{"formula": "HfMg5", "sg": "P4/mmm", "xc": "DFT (r2SCAN)", "rigidity modulus [GPa]": 33.0, "elastic modulus (E) [GPa]": 81.0, "Poisson's ratio σ": 0.23, "ρ [g/cm³]": 3.77, "bulk modulus B [GPa]": 49.1, "A_U": 2.3}
{"formula": "AgBa2Pd", "sg": "P2_1/m", "xc": "DFT (r2SCAN)", "rigidity modulus [GPa]": 12.9, "elastic modulus (E) [GPa]": 33.4, "Poisson's ratio σ": 0.29, "ρ [g/cm³]": 6.07, "bulk modulus B [GPa]": 26.5, "A_U": 0.27}
{"formula": "InRh4Y", "sg": "F-43m", "xc": "DFT (r2SCAN)", "rigidity modulus [GPa]": 60.7, "elastic modulus (E) [GPa]": 163, "Poisson's ratio σ": 0.34, "ρ [g/cm³]": 10, "bulk modulus B [GPa]": 175, "A_U": 0.35}
{"formula": "As5La4Y", "sg": "I4/m", "xc": "r²SCAN+rVV10", "rigidity modulus [GPa]": 46.3, "elastic modulus (E) [GPa]": 115, "Poisson's ratio σ": 0.24, "ρ [g/cm³]": 5.95, "bulk modulus B [GPa]": 73.7, "A_U": 0.74}
{"formula": "BaN10Si7", "sg": "Pc", "xc": "DFT (r2SCAN)", "rigidity modulus [GPa]": 112, "elastic modulus (E) [GPa]": 278, "Poisson's ratio σ": 0.24, "ρ [g/cm³]": 3.69, "bulk modulus B [GPa]": 176, "A_U": 0.17}
{"formula": "Ga4InS7", "sg": "Pmn2_1", "xc": "r²SCAN+rVV10", "rigidity modulus [GPa]": 18.6, "elastic modulus (E) [GPa]": 45.5, "Poisson's ratio σ": 0.23, "ρ [g/cm³]": 3.65, "bulk modulus B [GPa]": 27.6, "A_U": 0.47}
{"formula": "AsCa5Ni2", "sg": "I4/mcm", "xc": "DFT (r2SCAN)", "rigidity modulus [GPa]": 21.9, "elastic modulus (E) [GPa]": 55.6, "Poisson's ratio σ": 0.27, "ρ [g/cm³]": 3.24, "bulk modulus B [GPa]": 40.1, "A_U": 0.53}
{"formula": "MgOY3", "sg": "Pm-3m", "xc": "DFT (r2SCAN)", "rigidity modulus [GPa]": 53, "elastic modulus (E) [GPa]": 127}
{"formula": "Cd2P4SiSn", "sg": "I-4", "xc": "r²SCAN+rVV10", "rigidity modulus [GPa]": 36, "elastic modulus (E) [GPa]": 92}
{"formula": "GeVO4", "sg": "Cmmm", "xc": "r²SCAN+U", "rigidity modulus [GPa]": 146, "elastic modulus (E) [GPa]": 370}
{"formula": "Ba2GeIr2", "sg": "Immm", "xc": "DFT (r2SCAN)", "rigidity modulus [GPa]": 23, "elastic modulus (E) [GPa]": 62}
{"formula": "Fe13Pt3", "sg": "Pm-3m", "xc": "DFT (r2SCAN)", "rigidity modulus [GPa]": 75, "elastic modulus (E) [GPa]": 200}
{"formula": "tetragonal Mo5Si3", "sg": "I4/mcm", "xc": "DFT (r2SCAN)", "rigidity modulus [GPa]": 131, "elastic modulus (E) [GPa]": 336, "Poisson's ratio σ": 0.28, "ρ [g/cm³]": 8.24, "bulk modulus B [GPa]": 256, "A_U": 0.07, "experiment": "shear modulus 126 GPa (single crystal, average of single-crystal elastic constants), Young's modulus 323 GPa, Poisson's ratio 0.278 (single crystal, average of single-crystal elastic constants), density 8.19 g/cm³ (W5Si3 type), bulk modulus 242 GPa (single crystal, average of single-crystal elastic constants)"}
{"formula": "Al5AuBaPt", "sg": "Imm2", "xc": "DFT (r2SCAN)", "rigidity modulus [GPa]": 54.9, "elastic modulus (E) [GPa]": 134, "Poisson's ratio σ": 0.22, "ρ [g/cm³]": 6.85, "bulk modulus B [GPa]": 79.9, "A_U": 0.11}
{"formula": "GeLiMg4Pd4Sb3", "sg": "R3m", "xc": "r²SCAN+rVV10", "rigidity modulus [GPa]": 36, "elastic modulus (E) [GPa]": 97}
{"formula": "CrFe3O8Zn2", "sg": "R-3m", "xc": "r²SCAN+U", "rigidity modulus [GPa]": 76, "elastic modulus (E) [GPa]": 200}
{"formula": "As2STe2", "sg": "R-3m", "xc": "r²SCAN+rVV10", "rigidity modulus [GPa]": 23, "elastic modulus (E) [GPa]": 58}
{"formula": "Al3BCa4CrO14Si", "sg": "P1", "xc": "r²SCAN+U", "rigidity modulus [GPa]": 52.4, "elastic modulus (E) [GPa]": 136, "Poisson's ratio σ": 0.29, "ρ [g/cm³]": 3.19, "bulk modulus B [GPa]": 109, "A_U": 0.48}
{"formula": "BaO2Sr", "sg": "R-3m", "xc": "r²SCAN+rVV10", "rigidity modulus [GPa]": 47, "elastic modulus (E) [GPa]": 120}
{"formula": "antiperovskite Cr3GaN", "xc": "DFT (PBEsol)", "rigidity modulus [GPa]": 127, "elastic modulus (E) [GPa]": 328}
{"formula": "Cu2SnSeS2", "sg": "Cmc21", "xc": "r²SCAN+rVV10", "rigidity modulus [GPa]": 27, "elastic modulus (E) [GPa]": 72}
{"formula": "BPt3", "sg": "P222_1", "xc": "DFT (r2SCAN)", "rigidity modulus [GPa]": 63.5, "elastic modulus (E) [GPa]": 176, "Poisson's ratio σ": 0.38, "ρ [g/cm³]": 18, "bulk modulus B [GPa]": 247, "A_U": 2.2}
{"formula": "La2CoNiGe4", "sg": "Amm2", "xc": "DFT (r2SCAN)", "rigidity modulus [GPa]": 56.6, "elastic modulus (E) [GPa]": 142, "Poisson's ratio σ": 0.26, "ρ [g/cm³]": 7.35, "bulk modulus B [GPa]": 96.4, "A_U": 0.12}
{"formula": "CrO7P2", "sg": "P2_1", "xc": "r²SCAN+U", "rigidity modulus [GPa]": 45.5, "elastic modulus (E) [GPa]": 112, "Poisson's ratio σ": 0.23, "ρ [g/cm³]": 3.04, "bulk modulus B [GPa]": 61.2, "A_U": 2.5}
{"formula": "Ca2PdSi3", "sg": "P6/mmm", "xc": "DFT (r2SCAN)", "rigidity modulus [GPa]": 50.9, "elastic modulus (E) [GPa]": 125, "Poisson's ratio σ": 0.23, "ρ [g/cm³]": 3.64, "bulk modulus B [GPa]": 70.0, "A_U": 0.69}
{"formula": "Ga2MoTi3", "sg": "P4/mmm", "xc": "DFT (r2SCAN)", "rigidity modulus [GPa]": 51.0, "elastic modulus (E) [GPa]": 136, "Poisson's ratio σ": 0.34, "ρ [g/cm³]": 6.66, "bulk modulus B [GPa]": 139, "A_U": 0.54}
{"formula": "OSr", "sg": "Pm-3m", "xc": "DFT (r2SCAN)", "rigidity modulus [GPa]": 34, "elastic modulus (E) [GPa]": 92, "experiment": "OSr (Fm-3m): shear modulus 58.7 GPa (300 K, Hill average of single-crystal elastic constants); OSr (cubic, Fm-3m): Young's modulus 143 GPa (polycrystal, 293 K)"}
{"formula": "MgZnSi2As4", "sg": "I-4", "xc": "DFT (r2SCAN)", "rigidity modulus [GPa]": 39, "elastic modulus (E) [GPa]": 98}
{"formula": "Ag5O4Te", "sg": "C2/m", "xc": "DFT (r2SCAN)", "rigidity modulus [GPa]": 30.1, "elastic modulus (E) [GPa]": 81.8, "Poisson's ratio σ": 0.36, "ρ [g/cm³]": 8.25, "bulk modulus B [GPa]": 94.4, "A_U": 2.8}
{"formula": "AsNbO5", "sg": "P2_12_12_1", "xc": "DFT (r2SCAN)", "rigidity modulus [GPa]": 42.5, "elastic modulus (E) [GPa]": 101}
{"formula": "B4MnY", "sg": "Pbam", "xc": "DFT (r2SCAN)", "rigidity modulus [GPa]": 193, "elastic modulus (E) [GPa]": 434, "Poisson's ratio σ": 0.12, "ρ [g/cm³]": 5.33, "bulk modulus B [GPa]": 189, "A_U": 0.14}
{"formula": "Ag2Pd5Y", "sg": "I4/mmm", "xc": "DFT (r2SCAN)", "rigidity modulus [GPa]": 46.0, "elastic modulus (E) [GPa]": 124, "Poisson's ratio σ": 0.35, "ρ [g/cm³]": 10.4, "bulk modulus B [GPa]": 136, "A_U": 1.4}